Calculated properties

With DFT (r2SCAN), we obtain for delafossite CuScO2 (R-3m) a cell volume per atom of 12.8 Å³ per atom. When it is measured, the volume is 12.75 Å³/atom (diffraction).